Calculated properties

[r2SCAN meta-GGA] Ag₅Au₃Si₂ (space group Cm): net spin moment = 0.00 μB/atom
[r2SCAN+U] AgCoRhF6 (space group P312): net spin moment = 0.33 μB/atom
[r2SCAN meta-GGA] SrCaVO3 (space group P2/c), 2 + 2 superlattice (remark: not the ground state): net spin moment = 0.50 μB/atom
[HSE06+D3] LaGeSe₃ (space group R3̄): net spin moment = 0.00 μB/atom
[r2SCAN meta-GGA] Zr2MnZn3 (space group R-3m): net spin moment = 0.00 μB/atom
[N12] Ba2CrSbO6 (space group Fm-3m), +1.5% biaxial strain in the (111) plane: net spin moment = 0.30 μB/atom
[HSE06 hybrid DFT] MnSnPAs (space group I2₁2₁2₁) (remark: not the ground state; doubtful: the result may owe much to the strain of another method's geometry): net spin moment = 1.18 μB/atom
[HSE06 hybrid DFT] wurtz-stannite Cu₂MnSiSe₄: net spin moment = 0.62 μB/atom
[r2SCAN+U] CsCaPuBr6 (space group P-31c): net spin moment = 0.56 μB/atom
[r2SCAN+rVV10] Cs2BaU2Se7 (space group I4/mmm): net spin moment = 0.00 μB/atom
[r2SCAN meta-GGA] AgTi2Se4 (space group P2/m): net spin moment = 0.00 μB/atom
[r2SCAN+U] K₄Mg₃VF₁₂ (space group Im3̄m): net spin moment = 0.15 μB/atom
[r2SCAN meta-GGA] ScNi₄Cu (space group F4̄3m): net spin moment = 0.15 μB/atom
[r2SCAN+rVV10] InAlSi₂Te₆ (space group I4/mcm): net spin moment = 0.00 μB/atom
[r2SCAN meta-GGA] Hg₂S₂O₇ (space group C2): net spin moment = 0.00 μB/atom
[r2SCAN+rVV10] Rb₃PdBr₆ (space group P2₁/c): net spin moment = 0.00 μB/atom
[r2SCAN meta-GGA] Al₂SnS₄ (space group I422): net spin moment = 0.00 μB/atom
[DFT-LDA] FeNO2F6 (space group Cmmm), at 6 GPa: net spin moment = 0.30 μB/atom
[r2SCAN+U] Ba₄Mo₃O₁₀ (space group C2/m): net spin moment = 0.00 μB/atom
[optB88-vdW] FeCr₂Te₄ (space group C2/m): net spin moment = 0.89 μB/atom
[r2SCAN meta-GGA] KLiF2 (space group C2/c): net spin moment = 0.00 μB/atom
[r2SCAN+rVV10] Fe₃GeTe₂ (space group P6₃/mmc): net spin moment = 1.16 μB/atom; vs expt.: saturation moment per atom = 0.7391 μB (2 K, vibrating-sample magnetometry)
[r2SCAN+rVV10] Zn₃NiTe₅ (space group Cmcm) (remark: the magnetic order is undecided): net spin moment = 0.04 μB/atom
[r2SCAN+U] Mg₂Cr₂O₇ (space group C2/m): net spin moment = 0.18 μB/atom
[r2SCAN meta-GGA] Y₂MgIrO₆ (space group P2₁/c): net spin moment = 0.00 μB/atom
[r2SCAN meta-GGA] Li₂Sr₄MgZn₃Ga₂N₈ (space group P1): net spin moment = 0.00 μB/atom
[r2SCAN meta-GGA] Zr₃AgO (space group Pm3̄m): net spin moment = 0.07 μB/atom
[r2SCAN+U] Mn₃OF₅ (space group P2/m): net spin moment = 0.00 μB/atom
[r2SCAN+rVV10] Tl3MnSb2Te6 (space group C2/m): net spin moment = 0.35 μB/atom
[DFT (PBEsol)] MgZrCo4 (space group F-43m): net spin moment = 0.51 μB/atom
[r2SCAN meta-GGA] Ba₂Cu₂PtO₆ (space group R3̄m): net spin moment = 0.00 μB/atom
[r2SCAN+U] VAs₂O₇ (space group P2₁): net spin moment = 0.00 μB/atom